Simulation summary

KLiS [P213]; DFT (r2SCAN); volume: 23.7 Å³ per atom
RbInH2 [Cmcm]; DFT (r2SCAN); volume: 23.8 Å³ per atom
CeSi5 [Immm, #71]; DFT (r2SCAN); volume: 17.5 Å³ per atom
zinc-blende CdS [F-43m], at 2 GPa; rSCAN; volume: 24.4 Å³ per atom [experiment: CdS (F-43m) at ambient pressure: volume = 24.81 Å³/atom (diffraction)]
ScInN2 [P-4m2, #115], -1% biaxial strain parallel to (001); DFT (PBE); volume: 15.2 Å³ per atom
Li3NiMn2O6 [C2]; r²SCAN+U; volume: 8.6 Å³ per atom
CsWO2F3 [Ima2, #46]; DFT (r2SCAN); volume: 18.2 Å³ per atom
CuHgSeI [Pc, #7]; r²SCAN+rVV10; volume: 26.8 Å³ per atom
ScAuGe [P63mc, #186]; revPBE; volume: 19.4 Å³ per atom [experiment: volume = 18.34 Å³/atom (diffraction)]
SrCaTi2O6 [Fm-3m, #225]; DFT (r2SCAN); volume: 11.7 Å³ per atom
hcp zinc metal [P63/mmc, #194]; DFT (r2SCAN) (remark: doubtful: the k-mesh, or the interpolation on it, may be too coarse); volume: 14.2 Å³ per atom [experiment: volume = 15.21 Å³/atom (diffraction)]
LiGaSnSe4 [I-4, #82]; r²SCAN+rVV10; volume: 25.9 Å³ per atom